YMo2W2Cu3O12 (C2/m, no. 12) by HSE06 (remark: doubtful: differences from other cells or methods may come from unequal k-meshes, smearings or other settings) → largest on-site spin moment 1.575 μB
LiLa2MoO6 (P21/c, no. 14) by r2SCAN+U → rms vibrational amplitude of lithium along a single axis at T = 298 K 0.127 Å, rms vibrational amplitude of lanthanum along a single axis at T = 298 K 0.083 Å, rms vibrational amplitude of molybdenum along a single axis at T = 298 K 0.068 Å, rms vibrational amplitude of oxygen along a single axis at T = 298 K 0.092 Å
CoGeTe3 (R-3), at 600 K by r2SCAN+rVV10 → frequency at which the normalised accumulated lattice thermal conductivity for 100 nm crystallites reaches 50% 46 cm-1, frequency at which the normalised accumulated lattice thermal conductivity for 100 nm crystallites reaches 90% 80 cm-1
IrAlSi (Pmn21, no. 31) by r2SCAN → imaginary part of the interband dielectric function at 3 eV 14, imaginary part of the interband dielectric function at 5 eV 13
α-PbO2-type GeO2 (Pbcn), at 300 K by r2SCAN → phonon thermal conductivity (κph) 29 W/(m·K), isotopically pure lattice thermal conductivity 30 W/(m·K), phonon thermal conductivity for a grain size of 100 nm 15 W/(m·K), lattice thermal diffusivity 9.3 mm²/s, isochoric heat capacity Cv 3.07 MJ/(m³ K), heat-capacity-weighted phonon–phonon linewidth in per cent of frequency 0.87; vs experimental value: GeO2 (P42/mnm): thermal conductivity = 52.9 W/(m K) (film, 1100 nm, along c, 300 K, time-domain thermoreflectance)
P21/m TaS3(10-1) on P63mc CdS(11-20) by r2SCAN+rVV10 → shortest interatomic distance across the interface 3.09 Å, dipole potential step across the interface -0.22 eV
Ir(111)/Li2O(111) (antifluorite type) interface by r2SCAN+rVV10 with HSE06 band edges → n-type SBH 5.32 eV
Mg2Rh5ZnP2 (P4/mbm, no. 127) by r2SCAN → bare Drude plasma energy 3.42 eV, smallest eigenvalue of the unscreened plasma frequency tensor 2.15 eV, energy of the lowest-lying plasmon 19.58 eV, Q_LSP (−ε′/ε″) at 633 nm 0.19, percentage of solar radiation absorbed by an opaque slab 43 %, visible light transmittance of a 10 nm film 31 %
tungsten sulfoselenide (P-3m1, no. 164), Se(W) by DD-RSH-CAM → (0/−) charge transition level above the VBM 0.82 eV, (0/−) charge transition level below the CBM 0.58 eV
LaMoO4 (Cmcm, no. 63) by r2SCAN+U → dNN(Mo–O) 1.78 Å, dNN(La–O) 2.41 Å
Cs2Ba4Zn5Sn29 (R3, no. 146) by r2SCAN+rVV10 → formation energy per atom -0.3 eV/atom
MnPt5 (P4/mmm, no. 123) by MACE-MPA-0 (machine-learned potential) (remark: not the ground state) → cell volume per atom 15 Å^3/atom
Ru3Te2 (R32, no. 155) by HSEsol → calculated bandgap energy 0.0 eV
CaFeF4 (C2/c, no. 15) by r2SCAN+U → heat capacity per unit mass at constant volume and 298 K 0.757 kJ/(kg K)
Al5Bi3Se3 (Pmm2) by HSE12s+SOC → hole effective mass (harmonic mean over directions) 0.124 m₀
Y4GeSe2S (P2/m, no. 10) by r2SCAN → ⟨V_Bader⟩(Y) 15.9 Å3, ⟨V_Bader⟩(Ge) 33.3 Å3, ⟨V_Bader⟩(Se) 32.3 Å3, ⟨V_Bader⟩(S) 28.5 Å3
B-tantalum pentoxide, Rh(Ta) by r2SCAN with HSE06 band edges → no. of unpaired e⁻ (charge -2) 0.00, no. of unpaired e⁻ (charge -3) 1
tungsten diselenide (P-6m2, no. 187), at 4 GPa by r2SCAN+D3(BJ) → effective mass of electrons 0.50 m₀
RaYF5 (C2/c) by r2SCAN → energy above the hull (EAH) 7 meV per atom, energy of cohesion 5.76 eV/atom, density ρ 6.19 g/cc, E_form (SOC) -4.337 eV/atom
MgVSi2O6 (C2/c, no. 15) by r2SCAN+U → effective mass of electrons 0.48 m₀
Cu2AlBS4 (I-4, no. 82), V(S) by r2SCAN with HSE06 band edges → no. of unpaired e⁻ (charge +2) 0.00, no. of unpaired e⁻ (charge 0) 0.00, no. of unpaired e⁻ (charge -1) 1, no. of unpaired e⁻ (charge -2) 0.00
Sr11In7 (Fm-3m, no. 225) by r2SCAN (remark: without LO-TO splitting) → highest optical phonon frequency at Γ 167 cm-1
CuCrTiS4 (P2/m, no. 10) by r2SCAN → cell volume per atom 17 Å^3/atom
TiV3Al2C2 (P3m1) by r2SCAN → imaginary part of the interband dielectric function at 0.5 eV 48, imaginary part of the interband dielectric function at 0.75 eV 30, imaginary part of the interband dielectric function at 1 eV 29, imaginary part of the interband dielectric function at 1.25 eV 24, imaginary part of the interband dielectric function at 1.5 eV 22, imaginary part of the interband dielectric function at 2 eV 16
Li4PtRuO6 (C2, no. 5) by r2SCAN shifted to the HSE06 gap → calculated excess of the optical onset over the energy gap 0.10 eV, E_onset (direct absorption, α = 10/μm) 2.22 eV, optical absorption coefficient for vertical transitions at a wavelength of 589 nm 3.2 per μm, photovoltaic efficiency limit of a 0.5 μm film from direct optical transitions 13.6 %
Sr2Cu2Zn15 (R-3m, no. 166) by r2SCAN → σ_abs/V for a small spherical nanoparticle in water at λ = 400–700 nm 13 μm²/μm³, σ_abs/V for a small spherical nanoparticle in water at λ = 700–1350 nm 3.2 μm²/μm³
La2Ni3AuAs4 (P-4m2) by r2SCAN → resistivity × MFP, worst axis 30.9 ×10⁻¹⁶ Ω m²
Mn2Co2RhIrAl2 (P-4m2, no. 115) by r2SCAN → asymmetry parameter of the electric field gradient at Mn 0.83, Mn quadrupolar coupling magnitude 2.08 MHz, max. NQR freq. (Mn) 0.565 MHz, EFG tensor eigenvalue Vzz for Rh -0.40 ×10²¹ V/m², asymmetry parameter of the electric field gradient at Rh 0.00
CsCuSe (Cmcm, no. 63), -1.2% uniaxial strain along [100] by r2SCAN → d_max from Se to its first coordination shell 2.268 Å, average lateral strain 0.311 %
interface between a-Ti0.9Ba0.1O1.9 and GaN by dielectric-dependent PBE0 (remark: a learned potential made the glass) → calculated Eg of the dielectric 4.842 eV
Y2ZnTe (R-3m, no. 166) by r2SCAN+rVV10 → plasma frequency ωp 3.37 eV, rms band velocity at the Fermi level 4.20 ×10⁵ m/s, resistivity–mean free path product (ρλ) 20.5 ×10⁻¹⁶ Ω m², smallest intraband plasma frequency 2.74 eV, largest principal plasma frequency 3.65 eV, product of bulk resistivity and mean free path (ρ0λ) along the optimal axis 17.7 ×10⁻¹⁶ Ω m²
NbN (Pm-3m) by HSE06 → cell volume per atom 13 Å^3/atom; vs experimental value: NbN (Fm-3m): volume = 10.57 Å³/atom (diffraction)